| formula | space group | case | functional | remark | result | experiment |
|---|---|---|---|---|---|---|
| copper(II) tetracyanidoborate | C2/m | - | DFT-HSE06 | - | calculated energy band gap 4.79 eV | - |
| Ti-W compound Ti7W6 | R-3m | - | SevenNet-l3i5 (machine-learned potential) | - | bulk modulus 164 GPa | - |
| BiCa2Ba2SbO | I4mm | holes | r2SCAN with spin–orbit coupling | The undoped crystal's own electrons and holes change the coefficient by 10 μV/K or more up to 10¹⁹ per cm³ at 600 K and up to 10¹⁹ at 900 K, and the second set's often at heavier doping and lower temperature too. Those values hang on the gap, and on giving electrons and holes the same relaxation time. r2SCAN usually makes a gap too narrow. HSE06 gives these bands a gap of 0.39 eV | thermoelectric power (TEP) at 900 K with doping of 1e+18 per cubic centimetre 16 μV/K; thermoelectric power (TEP) at 900 K with doping of 1e+19 per cubic centimetre 165 μV/K; thermoelectric power (TEP) at 900 K with doping of 1e+20 per cubic centimetre 131 μV/K | - |
| Hg2ZnS3 (mercury zinc sulfide) | Cmc21 | Li incorporated on the Hg sublattice | r2SCAN with HSE06 band edges | - | acceptor ionization energy (0/-) 0.04 eV; (0/-) acceptor level below the conduction band 1.22 eV | - |
| Ba-Pd compound BaPd | Pnma | - | DFT-r2SCAN | - | G 14.1 GPa; elastic modulus (E) 37.4 GPa; Poisson's ratio 0.33; D_calc 6.62 g cm⁻³; incompressibility K 35.7 GPa; universal elastic anisotropy index 0.39 | - |
| Ti3Al(20-21)/Li3Sb(110) stack | - | - | r2SCAN+rVV10 | this method failed a lab check: work of separation | work of separation (WoS) 2.08 J/m^2 | - |
| MgCaB2O5 | P21/c | - | DFT-r2SCAN | - | volume 10.2 Å3/atom | volume 10.21 Å³/atom (diffraction) |
| InBiS (indium bismuth sulfide) | C2/m | 2D sheet, 1 monolayer | r2SCAN+D3(BJ) | - | cleaving energy 0.35 J/m^2 | - |